| crystal | symmetry | system | expt. | method | remark | result |
|---|---|---|---|---|---|---|
| FeRh₃Pt₁₂ | P4/mmm | - | - | DFT (r2SCAN) | - | Drude plasma frequency 5.37 eV; root mean square (RMS) electron velocity on the Fermi surface 3.71 ×10⁵ m/s; electrical resistivity times electron MFP 7.53 ×10⁻¹⁶ Ω m²; plasma frequency along the direction where it is lowest 4.47 eV; ħω_p (max) 5.77 eV; resistivity–mean free path product along the best axis 6.65 ×10⁻¹⁶ Ω m² |
| ordered AlSb₀.₁₂₅As₀.₈₇₅ | F-43m | Va_{Sb} defect, in the growth that favours it most | - | r²SCAN with HSE06 band edges | further charges may be stable | E_form at the VBM (q = +3) 1.64 eV; E_form at the VBM (q = +2) 1.69 eV; E_form at the VBM (q = +1) 1.65 eV; E_form at the VBM (q = 0) 2.78 eV; E_form at the VBM (q = -1) 3.94 eV; E_form at the VBM (q = -2) 6.09 eV |
| LaRh₂P₂ | I4/mmm | - | - | DFT (r2SCAN) | - | lattice parameter a 4.196 angstrom; c 19.30 angstrom |
| Zr₂BS | R-3m | - | - | DFT (r2SCAN) | - | heat of formation -1.36 eV/atom |
| Ga₂AlN₃ | Imm2 | - | - | DFT (r2SCAN) | - | volume per atom 11.1 A^3/atom |
| Y₄GeS₃ | I4/mmm | - | - | DFT (r2SCAN) | - | average Bader volume of Y 15.5 Å3; average Bader volume of Ge 32.9 Å3; average Bader volume of S 27.8 Å3 |
| Ba₃W₂O₉ | R-3m | - | - | DD-r²SCANH with spin-orbit coupling | - | difference between the lowest direct and fundamental band gaps (E_dir − Eg) in DD-r2SCANH 0.00 eV |
| a-Ta₀.₆B₀.₄O₂.₁/4H-SiC interface | - | - | - | r²SCAN with hybrid band edges | a learned potential made the glass | ΔEv (barrier for holes from the semiconductor into the insulator) 2.637 eV |
| Ag2HgSnTe2Se2 | C2 | - | - | HSE06+D3 | - | computed min. direct gap 0.52 eV; computed SOC-corrected band gap 0.35 eV; ρ 6.73 g/cm3; decomposition energy (negative if stable) 56 meV per atom |
| VMoO5 | P4/n | - | - | r²SCAN+U+rVV10 | - | mean on-site interatomic force constant (IFC) for V 500 N/m; mean on-site interatomic force constant (IFC) for Mo 940 N/m; mean on-site interatomic force constant (IFC) for O 274 N/m |
| SrAl2As2 | R-3m | - | - | r²SCAN+rVV10 | - | rate of change of the band gap with pressure -44.0 meV/GPa; computed volume deformation potential of the band gap aV 2.74 eV; computed dE_g^dir/d ln V -5.61 eV; bulk modulus under hydrostatic loading 62.3 GPa |
| Co₂Ti₃P₆TeO₂₄ | R3 | - | - | r²SCAN+U | - | computed bandgap energy 0.90 eV |
| Ag₂AuF | R3m | - | - | DFT (r2SCAN) | - | Drude plasma frequency 5.85 eV; root mean square (RMS) electron velocity on the Fermi surface 11.5 ×10⁵ m/s; electrical resistivity times electron MFP 16.9 ×10⁻¹⁶ Ω m²; plasma frequency along the direction where it is lowest 2.48 eV; ħω_p (max) 6.95 eV; resistivity–mean free path product along the best axis 12.2 ×10⁻¹⁶ Ω m² |
| AlN | P4₂/mnm | Ga_{Al} defect, 1 in 32 | undoped AlN (wurtzite, P63mc): band gap = 6.0 eV (300 K) | GW (G0W0@PBEsol) | - | computed largest energy gap near the Fermi level 5.224 eV; computed HOMO-LUMO gap 5.224 eV |
| Ac₄PdO₇ | C2/m | - | - | DFT (r2SCAN) | - | b-axis hole mass mh,b 1.3 m₀; hole effective mass along the c axis 3.3 m₀ |
| La₂Zr₂O₇ | C2/m | Cl_{O} defect, site 2c at 0 0 0.5 | - | r²SCAN with HSE06 band edges | - | FWHM at 300 K of the luminescence from hole capture by a centre of charge 0 0.65 eV |
| SrPd₅Sn₂ | Immm | - | - | DFT (r2SCAN) | metallic, and in good metals electrons carry most of the heat | K/G 4.95; P-wave velocity VP 3.81 km s⁻¹; transverse sound velocity 1.52 km s⁻¹; vm 1.72 km s⁻¹; Debye temperature 189 K; κL,min 0.52 W/m·K |
| ZrGeO₄ | Cmmm | at 6 GPa | ZrGeO4 (I41/a) at ambient pressure: volume = 10.41 Å³/atom (diffraction) | MACE-MPA-0 (machine-learned potential) | - | volume per atom 11.2 A^3/atom |
| TiNi₃ | I4/mmm | - | - | MEAM (force field) | without LO-TO splitting | highest-frequency Γ mode without LO–TO splitting 338 cm^-1 |
| TlYSe₂ | P6₃/mmc | - | TlYSe2 (monoclinic): density = 6.34 g/cm³ (X-ray) | r²SCAN+rVV10 | - | formation energy relative to the convex hull 0.0 meV per atom; cohesive energy 4.63 eV/atom; ρ 6.56 g/cm3; E_form (SOC) -1.567 eV/atom |
| Tl₃H₂Cl | Immm | at 1.5 GPa | - | DFT (r2SCAN) | - | volume per atom 20.9 A^3/atom |
| HfCo₂Sn | Pm-3m | - | - | DFT (PBEsol) | - | heat of formation -0.30 eV/atom |
| Ba₂PbYCu₃O₇ | Cm | - | - | r²SCAN shifted to the HSE06 gap | - | computed optical absorption onset relative to Eg 0.99 eV; energy at which direct absorption first reaches 10 per micrometre 3.24 eV; α at 589 nm (direct transitions only) 0.00 per μm; ideal solar cell efficiency η (thickness L = 0.5 μm, direct absorption) 5.0 % |
| V8ReGe | P2/m | (21-1) surface | - | DFT (PBEsol) | - | specific surface energy 2.72 J/m2 |
| Sn₁₁AsS₂₄ | R-3 | - | - | r²SCAN+rVV10 | - | shear elastic modulus 22 GPa; tensile modulus 55 GPa |
| ordered RhZn₂Ge₀.₅Si₀.₅ | P-6m2 | - | - | DFT (r2SCAN) | - | Drude plasma frequency 5.76 eV; root mean square (RMS) electron velocity on the Fermi surface 10.5 ×10⁵ m/s; electrical resistivity times electron MFP 16.0 ×10⁻¹⁶ Ω m²; plasma frequency along the direction where it is lowest 2.31 eV; ħω_p (max) 6.87 eV; resistivity–mean free path product along the best axis 11.4 ×10⁻¹⁶ Ω m² |
| L12 Fe₃Ge | - | -1.6% biaxial strain in the (001) plane | - | DFT (r2SCAN) | - | lowest zone-center optical phonon frequency (negative if imaginary) 191.1 cm^-1 |
| Ca₃V₂O₈(20-1) slab | C2/m | - | - | DFT (r2SCAN) | - | VBM depth below vacuum 5.51 eV |
| VRhSn | F-43m | on the lattice of TaRhSn | - | DFT (r2SCAN) | - | computed Eg^dir 1.043 eV |
| CaVMnP₂ | I-4m2 | - | - | PET-OMat-S (machine-learned potential) | without LO-TO splitting | highest-frequency Γ mode without LO–TO splitting 378 cm^-1 |
| Sr₂GaSiP | P2₁/m | N_{Si} defect, in the growth that favours it most | - | r²SCAN+rVV10 with HSE06 band edges | - | midgap formation energy 3.23 eV |
| In2Se3-tet on GeS | - | - | - | r²SCAN+rVV10 | - | interlayer adhesion energy 14.9 meV Å⁻²; interlayer spacing 3.36 angstrom; interface dipole energy -0.0613 eV |